| Element | Ionization potential (kJ/mol) |
|---|---|
| Eu | 547 |
| C | 1086 |
| Yb | 603 |
| Be | 900 |
| Ca | 590 |
| Cd | 868 |
| At | 899 |
| Fr | 393 |
| Ba | 503 |
| Ho | 581 |